Q: What does PBE0+SOC give for rhombohedral Li₂SiTeO₆ [R3] (remark: without LO-TO splitting)?
A: The highest zone-center phonon is 758 cm⁻¹.

Task: estimate the r2SCAN+rVV10 with HSE06 band edges result for F on O's site in C15H12Br2N2O3 [Cc] (site 4a at 0.22 0.09 0.71).
Answer: unpaired electrons (charge +1) 0.00 and unpaired electrons (charge 0) 1

Q: What does r²SCAN give for a scandium dopant on a hafnium site in hexagonal HfTiAsP [P6̄m2] (1 of 8 replaced)?
A: The lattice constant a is 3.640 Å, the lattice constant c is 12.21 Å, the mean distance from the doped site to its 6 nearest neighbours is 2.650 Å and the change in volume per atom is 0.303 %.

Q: What does HSE06 give for LaAg3Sb2 [P-3m1] (+3.38% shear strain between [1-100] and [11-20]) (remark: doubtful: the gap is so narrow that the bands may be crossed or inverted)?
A: The computed smallest direct gap is 0.737 eV.

Q: What does r²SCAN give for orthorhombic Ni₄B₃ [Pnma] (under 3 GPa)?
A: The volume is 8.1 Å³ per atom.
In the lab, Ni4B3 (Pnma) at ambient pressure shows a volume of 8.36 Å³/atom (diffraction).

Task: estimate the RPBE result for cubic ferrous chromite (FeCr₂O₄) [Fd3̄m].
Answer: spin moment of Fe 3.17 μB and spin moment of Cr 2.44 μB

Q: What does r²SCAN give for orthorhombic La₂Ni₅Ga₄ [Fmmm]?
A: The volume is 16.8 Å³ per atom.

Q: What does HSE06+D3 give for C8H8ClNO6 [P-1] (at 6 GPa)?
A: The computed band gap is 3.16 eV.

Q: What does r²SCAN give for oxygen in an interstitial site at the sevenfold interface of a CoSi₂(001) film on Si(001) (incorporated dose: 1.69x10^14 at/cm2) (remark: another sort of site lies lower; the contact is strongly strained; a lone dopant may differ; an idealized interface; this method failed its lab check)?
A: The segregation energy (from the interior of Si) is -0.37 eV, the segregation energy (from the interior of CoSi2) is -1.66 eV and the partition energy (inside CoSi2 less inside Si) is 1.28 eV.

Q: What does r2SCAN+rVV10 give for orthorhombic FeNbTe₄ [Pmn2₁]?
A: The mean Bader charge (Fe) is 0.30 e, the mean Bader charge (Nb) is 1.24 e and the mean Bader charge (Te) is -0.39 e.

Q: What does r²SCAN give for YCoAl2 [Cmmm]?
A: The volume is 18.4 Å³ per atom.

Task: estimate the r²SCAN result for monoclinic Au₈In₃ [C2/m].
Answer: bulk modulus 104 GPa

Task: estimate the HSE06+D3 result for orthorhombic Sb₄S₃ [Pnma].
Answer: computed least direct gap 1.89 eV, density 5.03 g/cm³ and energy above competing phases 120 meV/atom

Task: estimate the r²SCAN result for CaC2-type barium dioxide.
Answer: mean on site force constant (Ba) 101 N/m and mean on site force constant (O) 165 N/m

Task: estimate the strained cells' stresses (r2SCAN+rVV10) result for Li2Tl2GeTe4 [Ibam] (temperature: 600, bands: hse06, carriers: electrons, doping: 19).
Answer: longitudinal modulus, as AMSET was given it 31 GPa

Task: estimate the PBEsol+D3 result for rhombohedral InGaSSe₂ [R3m].
Answer: computed band gap 0.51 eV